HfVSe2Te2 (P2/m), on the lattice of HfZrSe2Te2 by rVV10 => lowest zone-centre optic mode frequency (negative when imaginary) 60.27 cm-1
BaCo2GeP (I4mm) by DFT (r2SCAN) => heat of formation -0.60 eV atom⁻¹
Hf3FeAl4 intermetallic (P4/mmm, no. 123) by DFT (r2SCAN) => DOS near EF (about ±0.2 eV) 0.544 states/eV per atom
CO2 (Pbcn, no. 60), at 4.5 GPa by HSE06+D3 (remark: without LO-TO splitting) => highest phonon wavenumber at q = 0 (without LO–TO splitting) 2485 cm-1; vs experiment: CO2 (alpha-CO2 (cubic), Pa-3): highest zone-centre phonon 2344 cm⁻¹ (film, 65 K, infrared transmission spectroscopy)